Formula & Symmetry & System & Method & Result & experimental value \\
\hline
AlAsS4 & I-4 & - & r2SCAN & shear modulus (VRH average) 15.19 GPa; polycrystalline Young's modulus (Hill) 37.40 GPa; elastic stiffness coefficient c$_{11}$ 42.57 GPa; elastic stiffness coefficient c$_{12}$ 1.05 GPa; elastic stiffness coefficient c$_{13}$ 23.44 GPa & - \\
Cu5AuGa2 & I4/mmm & - & PET-OMAD-S (machine-learned potential) & shear modulus (VRH average) 33.82 GPa; polycrystalline Young's modulus (Hill) 93.45 GPa; highest zone-center phonon frequency of the computed cell 233.3 cm⁻¹; ν$_{H}$ 0.382; polycrystalline longitudinal sound velocity 4.094 km/s; transverse acoustic velocity v$_{T}$ in polycrystalline form 1.791 km/s & - \\
zincblende zinc sulphide & F-43m, cubic & - & Stillinger-Weber (force field) & shear modulus (VRH average) 21.84 GPa; polycrystalline Young's modulus (Hill) 59.99 GPa; elastic stiffness coefficient c$_{11}$ 104.5 GPa; elastic stiffness coefficient c$_{12}$ 66.17 GPa; elastic stiffness coefficient c$_{44}$ 23.81 GPa; ν$_{H}$ 0.373 & shear modulus = 33 GPa (cubic, polycrystal, 293 K, isotropic average from single-crystal data), Young's modulus = 74.5 GPa (Cleartran grade), C11 = 98.1 GPa (zinc blende), C12 = 65.3 GPa (single crystal, 300 K), C44 = 46 GPa (cubic), Poisson's ratio = 0.29 (sphalerite, CVD material) \\
MnRu$_{2}$Sb & P4/mmm, tetragonal & - & PET-OMat-S (machine-learned potential) & shear modulus (VRH average) 90.25 GPa; polycrystalline Young's modulus (Hill) 234.0 GPa; elastic stiffness coefficient c$_{11}$ 320.0 GPa; elastic stiffness coefficient c$_{12}$ 98.00 GPa; elastic stiffness coefficient c$_{13}$ 151.4 GPa; elastic stiffness coefficient c$_{33}$ 285.1 GPa & - \\
pyrite-type platinum diphosphide & Pa-3, cubic & - & PET-OMat-S (machine-learned potential) & shear modulus (VRH average) 120.0 GPa; polycrystalline Young's modulus (Hill) 289.6 GPa; elastic stiffness coefficient c$_{11}$ 377.1 GPa; elastic stiffness coefficient c$_{12}$ 58.41 GPa; elastic stiffness coefficient c$_{44}$ 99.07 GPa; ν$_{H}$ 0.207 & - \\
Zr$_{3}$Bi$_{2}$P & Cmcm, orthorhombic & - & PET-OMAD-S (machine-learned potential) & shear modulus (VRH average) 57.94 GPa; polycrystalline Young's modulus (Hill) 147.0 GPa; ν$_{H}$ 0.268; polycrystalline longitudinal sound velocity 4.479 km/s; transverse acoustic velocity v$_{T}$ in polycrystalline form 2.520 km/s; elastic-constant Debye temperature T$_{D}$ 298.3 K & - \\
CaAl$_{2}$Si$_{2}$ & P6$_{3}$/mmc, hexagonal & - & PET-OMAD-S (machine-learned potential) & shear modulus (VRH average) 30.91 GPa; polycrystalline Young's modulus (Hill) 79.12 GPa; elastic stiffness coefficient c$_{11}$ 116.8 GPa; elastic stiffness coefficient c$_{12}$ 41.73 GPa; elastic stiffness coefficient c$_{13}$ 36.84 GPa; elastic stiffness coefficient c$_{33}$ 82.77 GPa & - \\
Ga$_{5}$Al$_{3}$N$_{6}$As$_{2}$ & Cm, monoclinic & - & PET-OMat-S (machine-learned potential) & shear modulus (VRH average) 66.35 GPa; polycrystalline Young's modulus (Hill) 169.7 GPa; ν$_{H}$ 0.279; Vickers hardness predicted by an empirical model 10.02 GPa; polycrystalline longitudinal sound velocity 6.573 km/s; transverse acoustic velocity v$_{T}$ in polycrystalline form 3.641 km/s & - \\
As$_{4}$SO$_{3}$ & P1, triclinic & - & rVV10 & shear modulus (VRH average) 11.35 GPa; polycrystalline Young's modulus (Hill) 29.73 GPa; highest zone-center phonon frequency of the computed cell 546.7 cm⁻¹; ν$_{H}$ 0.310 & - \\
Sr$_{4}$Zn$_{3}$HgAs$_{4}$ & P1, triclinic & - & PBEsol & shear modulus (VRH average) 23.67 GPa; polycrystalline Young's modulus (Hill) 61.21 GPa; ν$_{H}$ 0.293; polycrystalline longitudinal sound velocity 3.758 km/s; transverse acoustic velocity v$_{T}$ in polycrystalline form 2.033 km/s; elastic-constant Debye temperature T$_{D}$ 230.1 K & - \\
copper niobium sulfide & I-42m, tetragonal & using the Cu$_{3}$NbSe$_{4}$ cell parameters & PBEsol & shear modulus (VRH average) 22.16 GPa; polycrystalline Young's modulus (Hill) 55.29 GPa; elastic stiffness coefficient c$_{11}$ 60.83 GPa; elastic stiffness coefficient c$_{12}$ 24.21 GPa; elastic stiffness coefficient c$_{13}$ 24.44 GPa & - \\
Sc$_{3}$Zn$_{2}$In & P4/mmm, tetragonal & - & SevenNet-0 (machine-learned potential) & shear modulus (VRH average) 14.41 GPa; polycrystalline Young's modulus (Hill) 40.46 GPa; elastic stiffness coefficient c$_{11}$ 82.62 GPa; elastic stiffness coefficient c$_{12}$ 63.97 GPa; elastic stiffness coefficient c$_{13}$ 64.67 GPa; elastic stiffness coefficient c$_{33}$ 80.08 GPa & - \\
Sr$_{2}$CuO$_{2}$ClI & I4mm, tetragonal & - & PET-OMat-S (machine-learned potential) & shear modulus (VRH average) 20.38 GPa; polycrystalline Young's modulus (Hill) 51.18 GPa; elastic stiffness coefficient c$_{11}$ 118.9 GPa; elastic stiffness coefficient c$_{12}$ 47.26 GPa; elastic stiffness coefficient c$_{13}$ 16.39 GPa; elastic stiffness coefficient c$_{33}$ 23.58 GPa & - \\
CdBe$_{2}$S$_{2}$Se & Imm2, orthorhombic & - & PET-OMat-S (machine-learned potential) & shear modulus (VRH average) 37.99 GPa; polycrystalline Young's modulus (Hill) 96.58 GPa; ν$_{H}$ 0.271; polycrystalline longitudinal sound velocity 5.444 km/s; transverse acoustic velocity v$_{T}$ in polycrystalline form 3.050 km/s; elastic-constant Debye temperature T$_{D}$ 381.9 K & - \\
CaLaAg$_{2}$Pb$_{2}$ & P-3m1, trigonal & - & MACE-MPA-0 (machine-learned potential) & shear modulus (VRH average) 22.93 GPa; polycrystalline Young's modulus (Hill) 57.43 GPa; elastic stiffness coefficient c$_{11}$ 89.02 GPa; elastic stiffness coefficient c$_{12}$ 35.22 GPa; elastic stiffness coefficient c$_{13}$ 21.44 GPa; elastic stiffness coefficient c$_{33}$ 42.87 GPa & - \\
MnFe8Ni3 & Pmmm & - & SevenNet-0 (machine-learned potential) & shear modulus (VRH average) 53.27 GPa; polycrystalline Young's modulus (Hill) 145.8 GPa; ν$_{H}$ 0.369; polycrystalline longitudinal sound velocity 5.639 km/s; transverse acoustic velocity v$_{T}$ in polycrystalline form 2.570 km/s; elastic-constant Debye temperature T$_{D}$ 380.7 K & - \\